First-principles data

* cubic MgAl2O4 (111) covered by orthorhombic PdF4 (100): r²SCAN+rVV10 with HSE06 band edges valence band lineup (PdF4 measured from MgAl2O4) -0.407 eV, conduction band lineup (PdF4 measured from MgAl2O4) -4.72 eV
* RbNaTeBr6 (space group P312, No. 149): r²SCAN shifted to the HSE06 gap+SOC optical absorption edge at 1 μm⁻¹ (direct transitions only) 2.93 eV, calculated optical absorption onset relative to E_g 0.02 eV, optical absorption edge at 10 μm⁻¹ (direct transitions only) 3.02 eV, direct-transition absorption coefficient α(589 nm) 0.00 per μm, maximum theoretical PV efficiency for a 0.5-micrometer-thick absorber (direct absorption only) 5.4 %
* LaGeSb (space group Cmcm, No. 63): rev-vdW-DF2 magnetic moment per atom 0.00 Bohr magnetons per atom
* C20H17N3O3 (space group P1, No. 1), under 4 GPa pressure: HSE06+D3 unit cell dimension a 5.082 angstrom, length of lattice vector b 8.672 angstrom, cell parameter along the c axis 8.967 angstrom, theoretical density 1.653 g/cm3, ⟨d_NN⟩ 1.134 angstrom, d_min(H–first shell) 1.049 angstrom [lab value: C20H17N3O3 (P1): a = 5.707, b = 8.886, c = 9.503 Å (single crystal, 293 K, single-crystal X-ray diffraction, on the paper's own axes)]